Computed values

Task: estimate the r2SCAN+U+rVV10 result for Cs<sub>3</sub>Cr<sub>2</sub>Br<sub>9</sub> [P6<sub>3</sub>/mmc, No. 194].
Answer: heat capacity C<sub>v</sub> at 50 K 185 J/(mol K), heat capacity C<sub>v</sub> at 100 K 274 J/(mol K), heat capacity C<sub>v</sub> at 200 K 325 J/(mol K), heat capacity C<sub>v</sub> at 298 K 337 J/(mol K), heat capacity C<sub>v</sub> at 600 K 346 J/(mol K) and heat capacity C<sub>v</sub> at 1000 K 349 J/(mol K)

Task: estimate the r2SCAN meta-GGA result for Ta<sub>3</sub>W<sub>6</sub>Mo [P2<sub>1</sub>/m, No. 11].
Answer: distance to the convex hull 25 meV per atom, crystal binding energy relative to isolated atoms 7.83 eV per atom, electronic density of states at the Fermi level N(E<sub>F</sub>) 0.39 per eV per atom, band value of the electronic specific heat coefficient 9.2 mJ/(mol K²), mass per unit volume 17.65 g/cm³ and ΔE<sub>f</sub> with SOC -0.097 eV per atom

Q: What does r2SCAN+U, quasi-harmonic to first order, at constant pressure, with the electrons' part, if any give for Cu<sub>2</sub>O(SeO<sub>3</sub>) (copper oxoselenite) [P2<sub>1</sub>3, No. 198]?
A: The constant-pressure heat capacity C<sub>p</sub> at 300 K calculated with r2SCAN+U is 135.8 J/(mol K).

Task: estimate the first-order quasi-harmonic phonons in HSE06 (with r2SCAN's k-mesh correction) result for orthorhombic zinc silicon nitride (ZnSiN2).
Answer: orientationally averaged CLTE at T = 300 K calculated with HSE06 4.0 ×10⁻⁶ K⁻¹, mean linear thermal expansion coefficient from 300 to 1000 K calculated with HSE06 5.6 ×10⁻⁶ K⁻¹, average Grüneisen parameter at 300 K (HSE06) 1.00, thermal pressure coefficient γ<sub>V</sub> at 300 K calculated with HSE06 2.52 MPa/K, Reuss bulk modulus B<sub>R</sub> at 300 K (HSE06) 206.6 GPa and isobaric molar heat capacity at 300 K using the HSE06 hybrid functional 63.2 J/(mol K)

Q: What does r2SCAN meta-GGA give for IrPtSi<sub>4</sub> [I4<sub>1</sub>/amd, No. 141]?
A: The distance to the convex hull is 0.0 meV per atom, the crystal binding energy relative to isolated atoms is 5.78 eV per atom, the electronic density of states at the Fermi level N(E<sub>F</sub>) is 0.20 per eV per atom, the band value of the electronic specific heat coefficient is 2.88 mJ/(mol K²), the mass per unit volume is 8.88 g/cm³ and the ΔE<sub>f</sub> with SOC is -0.531 eV per atom.

Task: estimate the r2SCAN meta-GGA result for Zr<sub>2</sub>VFe<sub>3</sub> [P6<sub>3</sub>/mmc, No. 194].
Answer: distance to the convex hull 15 meV per atom, crystal binding energy relative to isolated atoms 5.15 eV per atom, electronic density of states at the Fermi level N(E<sub>F</sub>) 0.70 per eV per atom, band value of the electronic specific heat coefficient 9.96 mJ/(mol K²) and mass per unit volume 7.22 g/cm³

Q: What does r2SCAN meta-GGA give for SrPdInGa [R3m]?
A: The distance to the convex hull is 92 meV per atom, the crystal binding energy relative to isolated atoms is 3.41 eV per atom, the electronic density of states at the Fermi level N(E<sub>F</sub>) is 0.54 per eV per atom, the band value of the electronic specific heat coefficient is 5.12 mJ/(mol K²) and the mass per unit volume is 6.32 g/cm³.

Task: estimate the r2SCAN meta-GGA result for CaNiRhAs<sub>2</sub> [P4/nmm, No. 129].
Answer: distance to the convex hull 0.0 meV per atom, crystal binding energy relative to isolated atoms 4.40 eV per atom, electronic density of states at the Fermi level N(E<sub>F</sub>) 0.62 per eV per atom, band value of the electronic specific heat coefficient 7.35 mJ/(mol K²) and mass per unit volume 6.96 g/cm³

Q: What does r2SCAN+U give for Cs3NaPu2I9 [#12]?
A: The distance to the convex hull is 0.0 meV per atom, the electronic density of states at the Fermi level N(E<sub>F</sub>) is 0.56 per eV per atom, the band value of the electronic specific heat coefficient is 19.8 mJ/(mol K²), the mass per unit volume is 4.62 g/cm³ and the N(E<sub>F</sub>) including spin-orbit coupling is 0.58 per eV per atom.

Task: estimate the PBEsol+DMFT result for a Ti<sub>2</sub>CoCu(110) slab [P4mm, No. 99] (slab thickness = 6.4 Å).
Answer: Sommerfeld coefficient 15.204 mJ/(mol K²)

Task: estimate the r2SCAN meta-GGA result for Na<sub>2</sub>Mn<sub>2</sub>VSe<sub>6</sub> [C2/m, No. 12].
Answer: distance to the convex hull 0.0 meV per atom, crystal binding energy relative to isolated atoms 3.56 eV per atom, electronic density of states at the Fermi level N(E<sub>F</sub>) 0.16 per eV per atom, band value of the electronic specific heat coefficient 4.2 mJ/(mol K²) and mass per unit volume 4.57 g/cm³

Task: estimate the r2SCAN meta-GGA result for Sc<sub>5</sub>Cu<sub>4</sub>Au [P4/mmm, No. 123].
Answer: distance to the convex hull 10 meV per atom, crystal binding energy relative to isolated atoms 4.30 eV per atom, electronic density of states at the Fermi level N(E<sub>F</sub>) 0.62 per eV per atom, band value of the electronic specific heat coefficient 14.6 mJ/(mol K²), mass per unit volume 6.43 g/cm³ and ΔE<sub>f</sub> with SOC -0.394 eV per atom

Task: estimate the r2SCAN+rVV10 result for amorphous HfTiTaO<sub>x</sub> (Hf:Ti:Ta = 67:25:8) (remark: a learned potential made the glass).
Answer: S<sub>vib</sub>(300 K) 2.35 k_B per atom and E<sub>ZPE</sub> 70.0 meV per atom

Task: estimate the r2SCAN meta-GGA result for LaIrIn [Pnma].
Answer: distance to the convex hull 0.0 meV per atom, crystal binding energy relative to isolated atoms 5.26 eV per atom, electronic density of states at the Fermi level N(E<sub>F</sub>) 0.59 per eV per atom, band value of the electronic specific heat coefficient 4.20 mJ/(mol K²), mass per unit volume 10.66 g/cm³ and ΔE<sub>f</sub> with SOC -0.762 eV per atom

Q: What does r2SCAN+U+rVV10 give for LiTl2MnCl6 [P-3m1]?
A: The distance to the convex hull is 51 meV per atom, the electronic density of states at the Fermi level N(E<sub>F</sub>) is 0.27 per eV per atom, the band value of the electronic specific heat coefficient is 6.3 mJ/(mol K²), the mass per unit volume is 4.77 g/cm³ and the ΔE<sub>f</sub> with SOC is -1.358 eV per atom.

Q: What does r2SCAN meta-GGA give for Rh2O2F3 [C2/c]?
A: The distance to the convex hull is 0.0 meV per atom, the crystal binding energy relative to isolated atoms is 4.20 eV per atom, the electronic density of states at the Fermi level N(E<sub>F</sub>) is 0.25 per eV per atom, the band value of the electronic specific heat coefficient is 4.13 mJ/(mol K²) and the mass per unit volume is 6.37 g/cm³.

Task: estimate the PBEsol+DMFT result for a TiAgAl<sub>2</sub>(100) slab [I-4m2, No. 119] (slab thickness = 3.9 Å).
Answer: Sommerfeld coefficient 24.612 mJ/(mol K²)

Task: estimate the r2SCAN meta-GGA result for Zr<sub>6</sub>Al<sub>2</sub>P [P-62m, No. 189].
Answer: distance to the convex hull 15 meV per atom, crystal binding energy relative to isolated atoms 5.64 eV per atom, electronic density of states at the Fermi level N(E<sub>F</sub>) 0.77 per eV per atom, band value of the electronic specific heat coefficient 16.38 mJ/(mol K²) and mass per unit volume 5.70 g/cm³

Task: estimate the r2SCAN meta-GGA result for GdMn<sub>12</sub> [Imm2, No. 44].
Answer: distance to the convex hull 19 meV per atom, crystal binding energy relative to isolated atoms 3.30 eV per atom, electronic density of states at the Fermi level N(E<sub>F</sub>) 0.42 per eV per atom, band value of the electronic specific heat coefficient 12.7 mJ/(mol K²) and mass per unit volume 6.49 g/cm³

Task: estimate the r2SCAN+U result for BiNi<sub>2</sub>FeO<sub>6</sub> [R3, No. 146].
Answer: heat capacity C<sub>v</sub> at 50 K 22 J/(mol K), heat capacity C<sub>v</sub> at 100 K 73 J/(mol K), heat capacity C<sub>v</sub> at 200 K 155 J/(mol K), heat capacity C<sub>v</sub> at 298 K 196 J/(mol K), heat capacity C<sub>v</sub> at 600 K 234 J/(mol K) and heat capacity C<sub>v</sub> at 1000 K 244 J/(mol K)

Q: What does r2SCAN meta-GGA give for Ba<sub>6</sub>Au<sub>2</sub>Al [Immm, No. 71]?
A: The distance to the convex hull is 39 meV per atom, the crystal binding energy relative to isolated atoms is 2.92 eV per atom, the electronic density of states at the Fermi level N(E<sub>F</sub>) is 0.77 per eV per atom, the band value of the electronic specific heat coefficient is 16.29 mJ/(mol K²), the mass per unit volume is 5.46 g/cm³ and the ΔE<sub>f</sub> with SOC is -0.401 eV per atom.

Task: estimate the r2SCAN meta-GGA result for La2Pt4GaSi3 [P-4m2].
Answer: distance to the convex hull 2 meV per atom, crystal binding energy relative to isolated atoms 5.91 eV per atom, electronic density of states at the Fermi level N(E<sub>F</sub>) 0.48 per eV per atom, band value of the electronic specific heat coefficient 11.2 mJ/(mol K²), mass per unit volume 10.84 g/cm³ and ΔE<sub>f</sub> with SOC -1.155 eV per atom

Task: estimate the r2SCAN meta-GGA result for the Cu<sub>9</sub>Al<sub>4</sub> phase.
Answer: volumetric change from elements to compound -3.79 %, heat of formation (ΔH<sub>form</sub>) -289 kJ/mol, signed distance to the convex hull of competing phases (negative if stable) -25 kJ/mol, E-modulus 204 GPa, bulk elastic modulus 147 GPa and shear modulus 80 GPa

Task: estimate the PBEsol+DMFT result for Hf<sub>2</sub>CoAl<sub>3</sub> [P6<sub>3</sub>/mmc, No. 194].
Answer: Sommerfeld coefficient 28.092 mJ/(mol K²)

Task: estimate the PET-OMAD-S (machine-learned potential) result for K<sub>3</sub>Cu<sub>3</sub>P<sub>2</sub> [R-3m, No. 166].
Answer: wavenumber of the lowest-lying optical phonon at the Brillouin zone centre (negative if imaginary) 74.41 1/cm, directionally averaged linear coefficient of thermal expansion (CTE) at 300 K 36.64 ×10⁻⁶ K⁻¹, α<sub>⊥c</sub>(300 K) 54.89 ×10⁻⁶ K⁻¹, CTE ∥ c at 300 K 0.146 ×10⁻⁶ K⁻¹, Grüneisen γ(300 K) 1.766 and heat capacity at 300 K under constant pressure 199.12 J/(mol K)

Q: What does r2SCAN+rVV10 give for Ba<sub>2</sub>IrS [P2<sub>1</sub>/m, No. 11]?
A: The distance to the convex hull is 99 meV per atom, the crystal binding energy relative to isolated atoms is 5.05 eV per atom, the electronic density of states at the Fermi level N(E<sub>F</sub>) is 0.23 per eV per atom, the band value of the electronic specific heat coefficient is 2.16 mJ/(mol K²), the mass per unit volume is 6.69 g/cm³ and the ΔE<sub>f</sub> with SOC is -1.261 eV per atom.

Q: What does r2SCAN+rVV10 give for Ho(OH)<sub>2</sub>Cl [P2<sub>1</sub>/m, No. 11]?
A: The heat capacity C<sub>v</sub> at 50 K is 18.0 J/(mol K), the heat capacity C<sub>v</sub> at 100 K is 43.8 J/(mol K), the heat capacity C<sub>v</sub> at 200 K is 79.2 J/(mol K), the heat capacity C<sub>v</sub> at 298 K is 99.0 J/(mol K), the heat capacity C<sub>v</sub> at 600 K is 121.8 J/(mol K) and the heat capacity C<sub>v</sub> at 1000 K is 130.8 J/(mol K).

Q: What does PBEsol+DMFT give for merenskyite (palladium ditelluride) (PdTe2) ([0001]–[1-100] shear strain: +2.25%)?
A: The Sommerfeld coefficient is 3.537 mJ/(mol K²).
When PdTe2 (P-3m1) is measured, the Sommerfeld coefficient is 6 mJ/(mol K²) (from 0.4 to 3 K, from the normal state's heat capacity, on a single crystal).

Q: What does r2SCAN meta-GGA give for Ba<sub>2</sub>Mg<sub>2</sub>Zn<sub>15</sub> [R-3m, No. 166]?
A: The distance to the convex hull is 68 meV per atom, the crystal binding energy relative to isolated atoms is 1.72 eV per atom, the electronic density of states at the Fermi level N(E<sub>F</sub>) is 0.39 per eV per atom, the band value of the electronic specific heat coefficient is 17.5 mJ/(mol K²) and the mass per unit volume is 6.28 g/cm³.

Task: estimate the r2SCAN meta-GGA result for Sr4Ga3 [P-3].
Answer: distance to the convex hull 72 meV per atom, crystal binding energy relative to isolated atoms 2.61 eV per atom, electronic density of states at the Fermi level N(E<sub>F</sub>) 0.97 per eV per atom, band value of the electronic specific heat coefficient 16.10 mJ/(mol K²) and mass per unit volume 3.90 g/cm³

Q: What does r2SCAN+rVV10 give for amorphous ZrLaO<sub>x</sub> (Zr:La = 58:42) (remark: a learned potential made the glass)?
A: The S<sub>vib</sub>(300 K) is 2.65 k_B per atom and the E<sub>ZPE</sub> is 60.0 meV per atom.

Q: What does PBEsol+DMFT give for HfNbWC2 [R3m]?
A: The Sommerfeld coefficient is 3.155 mJ/(mol K²).